compound & symmetry & theory & result \\
\hline
Cs2NaYBr6 & I4/m & an estimate of Ce³⁺'s light (r²SCAN+U ΔSCF and a learned potential's force constants, scaled to measurement) & estimated Ce³⁺ 5d–4f photoluminescence (PL) energy 3.38 eV \\
CuRhSe$_{2}$S$_{2}$ & P2$_{1}$/c & r2SCAN meta-GGA & net magnetic moment μ 0.0 μB per atom \\